DFT results

Calculations on holes in LaTa3O9 (space group C2/m) with r2SCAN + SOC yield a Seebeck coefficient S at T = 900 K and doping concentration 1e+18 cm⁻³ of 807 μV/K, a Seebeck coefficient S at T = 900 K and doping concentration 1e+19 cm⁻³ of 608 μV/K, a Seebeck coefficient S at T = 900 K and doping concentration 1e+20 cm⁻³ of 410 μV/K and a Seebeck coefficient S at T = 900 K and doping concentration 1e+21 cm⁻³ of 214 μV/K.

With DFT (r2SCAN), we obtain for a dilute Si impurity in orthorhombic Cd3Er (space group Cmcm, no. 63) (remark: it replaces Cd) a dissolution energy at saturation of 0.85 eV and a solute relaxation volume of -7.5 Å³ per solute atom.

With hybrid DFT (HSE06), we obtain for trigonal Cl6CrCuRb2 (space group P-3m1, no. 164) (UUD spin structure) a total magnetic moment per atom of 0.10 μB/atom.

Calculations on Pt4AgTiCu4 (space group Pmmm) (-4.5% biaxial strain in the (100) plane) with TM yield a volume per atom of 13.4 Å3/atom.

Calculations on a (110) slab of cubic AgPdZn2 (space group Fm-3m, no. 225) (10.8 Å thick film) with r2SCAN+D3(BJ) yield a surface energy σ of 1.52 J/m^2.

With DFT-PBEsol, we obtain for Mg2Ag2AsP (space group P4mm) (3 + 3 superlattice) an enthalpy of formation of -0.30 eV/atom.

Calculations on rhombohedral SSc2Y (space group R3m, no. 160) with DFT (r2SCAN) yield a volume per atom of 23.8 Å3/atom.

Calculations on tetragonal IrMnZr2 (space group P4/mmm, no. 123) with DFT (r2SCAN) yield an ε′(633 nm) of -3.8 and an absorptive part ε_2 of the complex permittivity for 633 nm light of 20.

With hybrid DFT (HSE06), we obtain for the (100) surface of Ti2VO6 (space group Pnnm) (9.3 Å film) a calculated electronic band gap of 1.90 eV.

Calculations on a (10-11) slab of rhombohedral HgMo6S8 (space group R-3, no. 148) (terminated by half a plane of Hg over S) with DFT (r2SCAN) yield a surface energy σ of 0.41 J/m^2.

Calculations on monoclinic BClGeN2 (space group P2_1, no. 4) with r2SCAN+rVV10 yield a calculated direct band gap of 4.79 eV.

Calculations on trigonal Cm2SiCl2 (space group P-3m1, no. 164) with r2SCAN+rVV10 yield an effective mass of electrons of 0.31 m_e.

With r2SCAN+U, we obtain for rhombohedral MgMn3NiO8 (space group R-3m, no. 166) a density of 4.47 g cm⁻³ and a decomposition energy (negative if stable) of 43 meV per atom.

With DFT (r2SCAN), we obtain for TaNb2Zn (space group P4/mmm) a worst-axis ρ_0λ of 12.2 ×10⁻¹⁶ Ω m².

Calculations on conduction electrons in trigonal BaCa2S3 (space group P-3m1, no. 164) with HSE06 + SOC yield a maximum PF/τ at 300 K of 10 ×10¹⁰ W/(m K² s), a maximum PF/τ at 600 K of 28 ×10¹⁰ W/(m K² s) and a maximum PF/τ at 900 K of 49 ×10¹⁰ W/(m K² s).

With hybrid DFT (HSE06), we obtain for hexagonal beryllium sulphide (space group P6_3/mmc, no. 194) (remark: without LO-TO splitting) a top zone-centre optical mode of 608 1/cm.

Calculations on monoclinic Cl3CrRb (space group C2/c, no. 15) with r2SCAN+U+rVV10 yield a ΔE_hull of 0.0 meV per atom and a density of 3.12 g cm⁻³.

With r2SCAN+rVV10, we obtain for TlTbSe2 (space group R-3m) a ratio of bulk modulus to shear modulus of 1.71, a longitudinal wave speed c_L of 3.30 km s⁻¹, a transverse elastic wave velocity v_t of 1.89 km s⁻¹, a mean sound velocity v_m of 2.10 km s⁻¹, a Debye temperature of 204 K and a κ_L,min of 0.42 W m⁻¹ K⁻¹.

Calculations on a neutral V_S center (next to 3 Cr and 1 Zn) in cubic Cr4MnS8Zn (space group F-43m, no. 216) (28-site supercell) with hybrid DFT (HSE06) yield a calculated widest gap in the density of states around E_F of 0.436 eV, a calculated ε(lowest unoccupied) − ε(highest occupied) of 0.436 eV, a net μ_spin per cell of 14 μ_B and a highest spin moment of any atom of 4.395 μ_B.

Calculations on brannerite-type zinc metavanadate (+3% biaxial strain parallel to (010), zero out-of-plane strain) with hybrid DFT (HSE06) yield a calculated smallest direct gap of 3.808 eV. In experiments on unstrained ZnV2O6 (C2/m), the smallest direct gap is 2.6 eV (powder, diffuse reflectance).

Calculations on tetragonal BPSi2 (space group I-42d, no. 122) with hybrid DFT (HSE06) yield a high-frequency relative permittivity of 9.81, a refractive index of 3.13, a linear birefringence of 0.075, an optical reflectivity at photon energies below E_g of 0.266 and an electronic part of the polarisability (α_el) of 10.8 Å³ per formula unit.

With r2SCAN+U, we obtain for triclinic AgCu2F9K3 (space group P-1, no. 2) a mean atoms-in-molecules (AIM) basin volume for K of 18.5 Å³, a mean atoms-in-molecules (AIM) basin volume for Ag of 14.6 Å³, a mean atoms-in-molecules (AIM) basin volume for Cu of 8.4 Å³ and a mean atoms-in-molecules (AIM) basin volume for F of 13.9 Å³.

Calculations on rhombohedral Au6Ga3Sr2 (space group R-3c, no. 167) with DFT (r2SCAN) yield a shortest Au–Ga distance of 2.60 Å and a shortest Sr–Au distance of 3.26 Å.

With r2SCAN+U, we obtain for K2UO2(C2O4)(SO4)·3H2O (space group P-1) a ΔE_hull of 33 meV per atom and a density of 3.03 g cm⁻³.